Q: What does r2SCAN give for a neutral Si-on-Ge antisite in GeSi3 [R-3m] (32-atom cell, Si-rich)?
A: The ΔEf is 2.9 eV.

In experiments on LiMnO2 (Pmmn), the volume is 9.23 Å³/atom (diffraction).
Q: What does r2SCAN give for the lithium manganese oxide LiMnO2 [P21/c]?
A: The V/N is 9 Å³ per atom.